Computed values

We ran r²SCAN-L on Tl4SSe (C2/m) (remark: doubtful: it includes the strain energy of another functional's geometry) and found that its formation energy per atom is -0.44 eV atom⁻¹.

When a random alloy of Fe0.25Zr0.75Pt3 (Pm-3m) is calculated with r²SCAN, the formation energy per atom is -0.91 eV atom⁻¹.

We ran r²SCAN on Ba₂HgO₃ (R3̄m) and found that its formation energy per atom is -2.10 eV atom⁻¹.

We ran r²SCAN on CeCoGe₃ (I4mm) and found that its formation energy per atom is -0.54 eV atom⁻¹.

When Cl₇O₃Re₂ (P2₁/c) is calculated with r²SCAN+rVV10, the formation energy per atom is -1.13 eV atom⁻¹.

We ran r²SCAN on CNi₂RuSc (P4/mmm) and found that its formation energy per atom is -0.30 eV atom⁻¹.

We ran r²SCAN on NNi₂Si₂Sr (I4/mmm) and found that its formation energy per atom is -0.82 eV atom⁻¹.

When Cu₂GeInTe₄ (I4̄2m) is calculated with r²SCAN+rVV10, the formation energy per atom is -0.14 eV atom⁻¹.

When CaCeO₄Rb₂ (P2/m) is calculated with r²SCAN, the formation energy per atom is -2.73 eV atom⁻¹.

We ran r²SCAN on B₁₂Ga₃IK₃S₁₂Sm (P6₃22) and found that its formation energy per atom is -0.94 eV atom⁻¹.

We ran PBEsol on C₄Ti₃Zr (Cmmm) and found that its formation energy per atom is -0.86 eV atom⁻¹.

We ran SG4 on AlNbZr (P4/nmm) and found that its formation energy per atom is -0.29 eV atom⁻¹.

We ran r²SCAN on AgBa₄Ge (C2/c) and found that its formation energy per atom is -0.34 eV atom⁻¹.

When Ca4LuO(BO3)3 (Cm) is calculated with r²SCAN, the formation energy per atom is -3.23 eV atom⁻¹.

We ran r²SCAN on Ca₃Ga₂Pt₇ (R3̄m) and found that its formation energy per atom is -0.97 eV atom⁻¹.

We ran r²SCAN on GaPd (P2₁3) and found that its formation energy per atom is -0.66 eV atom⁻¹. Experiment gives it a formation enthalpy of -143.2 kJ/mol, or -0.7421 eV/atom (powder, direct synthesis calorimetry).